Simulation summary

Calculations on CNTi3 in C2/m with r2SCAN meta-GGA yield a V/N of 12 Å³/atom. With r2SCAN+D4, we obtain for (C2H3N3)2(I2) in P-1 a V/N of 14 Å³/atom. Calculations on BaSrSi2N4 in Cmc21 with GGA-PBEsol yield a V/N of 14 Å³/atom. Calculations on LiBaSb in P-6m2 with r2SCAN+rVV10 yield a V/N of 32 Å³/atom. Measurements on LiBaSb (P63/mmc) find a volume of 31.22 Å³/atom (293 K, diffraction). Calculations on Al5CuTa2 in P4/mmm with PET-OMAD-S (machine-learned potential) yield a V/N of 15 Å³/atom. Calculations on Co3FeY2 in R-3m with r2SCAN meta-GGA yield a V/N of 16 Å³/atom. With MACE-MPA-0+D3(BJ) (machine-learned potential), we obtain for Bi2S2Sb2Se3Te in Pm a V/N of 28 Å³/atom. Calculations on As3V5 in Pnma (nonmagnetic calculation) with r2SCAN+rVV10 yield a V/N of 14 Å³/atom. With r2SCAN meta-GGA, we obtain for O5Sr3 in C2/m a V/N of 15 Å³/atom. Calculations on HfLaNaO6Zr in Cm with GGA-PBEsol yield a V/N of 13 Å³/atom. Calculations on Na3BS3 in C2/c with GGA-PBE yield a V/N of 21 Å³/atom. As measured, Na3BS3 (C2/c) has a volume of 20.90 Å³/atom (diffraction). With r2SCAN meta-GGA, we obtain for NaB3CN2 in Cmcm a V/N of 11 Å³/atom. Calculations on Rb2AgBiBr6 in Fm-3m with r2SCAN meta-GGA yield a V/N of 36 Å³/atom. Calculations on AgTi in P-3m1 with EAM (force field) yield a V/N of 18 Å³/atom. Measurements on AgTi (P4/mmm) find a volume of 17.17 Å³/atom (diffraction). With GGA-PBE, we obtain for Co4LaNi in P-6m2 a V/N of 15 Å³/atom. Calculations on Li2O7W2 in P-1 (-1% isotropic strain within the (001) plane) with optB88-vdW yield a V/N of 12 Å³/atom. In the lab, unstrained Li2O7W2 (P-1) shows a volume of 12.26 Å³/atom (diffraction). Calculations on rock-salt FLi (external pressure of 15 GPa) with GGA-PBEsol yield a V/N of 7 Å³/atom. Experimentally, FLi (Fm-3m) at ambient pressure has a volume of 8.17 Å³/atom (diffraction). With r2SCAN meta-GGA, we obtain for NiO5Sr3 in I4/mcm a V/N of 15 Å³/atom. With GGA-PBE, we obtain for ordered AlP0.5Sb0.5 in P-4m2 (external pressure of 2 GPa) a V/N of 24 Å³/atom. Calculations on B2LaNiRh2 in Cmmm with r2SCAN meta-GGA yield a V/N of 13 Å³/atom. Calculations on c-AsB (+2.4% isotropic strain within the (111) plane) with r2SCAN meta-GGA yield a V/N of 14 Å³/atom. In the lab, unstrained AsB (F-43m) shows a volume of 13.63 Å³/atom (diffraction). With r2SCAN meta-GGA, we obtain for BaBiHgK in P4/nmm a V/N of 38 Å³/atom. With GGA-PBEsol, we obtain for MoN4W2Zr in P2/m (uniaxial [100] strain of -0.8%) a V/N of 10 Å³/atom. Calculations on NaLaPdO3 in C2/m with HSE06 hybrid DFT yield a V/N of 14 Å³/atom.